compound, space group, method, result, experiment
C2 Hf3 N1, "P-3m1, trigonal", r²SCAN, shear modulus 201 GPa; elastic modulus 478 GPa; Poisson's ratio ν 0.19; mass per unit volume 13 g/cm³; modulus of hydrostatic compression 256 GPa; universal anisotropic index 0.00, -
pseudowollastonite-type SrGeO3, -, r²SCAN, shear modulus 38.2 GPa; elastic modulus 97.2 GPa; Poisson's ratio ν 0.27; mass per unit volume 4.33 g/cm³; modulus of hydrostatic compression 68.5 GPa; universal anisotropic index 0.58, "SrGeO3 (Pm-3m): bulk modulus 194 GPa (powder X-ray diffraction in a diamond anvil cell); SrGeO3 (triclinic, P-1): density 4.47 g/cm³ (direct density measurement)"
Ba2Cu2AlF12, P-1, r²SCAN, shear modulus 30.5 GPa; elastic modulus 79.2 GPa; Poisson's ratio ν 0.30; mass per unit volume 4.97 g/cm³; modulus of hydrostatic compression 64.7 GPa; universal anisotropic index 0.64, -
NiTaO3, P-1, r²SCAN+U, shear modulus 85 GPa; elastic modulus 222 GPa, -